Simulation summary

| Compound | Space group | System | lab value | Theory | V/N [Å³ per atom] |
|---|---|---|---|---|---|
| KMo₂F₇ | P2/m | - | - | DFT-r2SCAN | 17.4 |
| ThAu₂ | P6/mmm | - | volume = 22.06 Å³/atom (diffraction) | DFT-PBE | 23.0 |
| Nb2V2CN3 | Imm2 | - | - | DFT-PBEsol | 9.7 |
| Pt | Fm3̄m | external pressure of 10 GPa | Pt (Fm-3m) at ambient pressure: volume = 15.08 Å³/atom (diffraction) | DFT-PBEsol | 14.6 |
| Tl₂PbSiS₄ | Cm | - | - | r2SCAN+rVV10 | 25.2 |
| RbAgTe | Pmma | - | - | HSE06+D3 | 34.3 |
| CaMg₂N₂ | P3̄m1 | -1.6% equibiaxial strain in (0001) | - | DFT-PBEsol | 12.7 |
| NiAl2 | Fm-3m | - | - | DFT-PBEsol | 14.9 |